[r2SCAN] Ti2ZrScAs2(101) surface [I4mm, #107], terminated by As over Ti, As and Zr: work function = 4.3 eV
[r2SCAN+rVV10] BaAu2SbAs [P21/m], (001) surface, ending in half a plane of Au over Sb: work function = 5.0 eV
[r2SCAN] Y5ZnSe4 [I4/m], (001) surface: work function = 3.0 eV
[r2SCAN] Nd4MgIr [F-43m], (100) surface, ending in 2 Ir over 2 Nd: work function = 3.2 eV
[HSE06] PdCu8 [I4/mmm], (100) surface, 15.3 Å film: work function = 4.2 eV
[r2SCAN] GaCu2Ca2(101) surface [Immm, #71], terminated by 2 Cu over Ca: work function = 3.8 eV
[r2SCAN+rVV10] TaSe2(0001) surface [R-3m, #166], terminated by Se over Ta: work function = 4.8 eV; vs observed: TaSe2 (P63/mmc): work function 5.5 eV (film, 4 layers, in-situ ultraviolet photoemission)
[r2SCAN] Al5Os8Re2Ta5(102) surface [I4/mmm, #139]: work function = 4.6 eV
[r2SCAN] Al2NiTb(001) surface [Cmcm, #63], terminated by Al over TbNi: work function = 4.0 eV
[vdW-DF-cx] Ga2Sr2Ge(001) surface [C2/m, #12], 10.5 Å thin film: work function = 2.0 eV
[HISS] CuMo(110) surface [P4/mmm, #123], 3.6 Å thin film: work function = 4.3 eV
[PBEsol] Sn3Cu2(0001) surface [R-3c, #167], 10.5 Å thin film: work function = 4.3 eV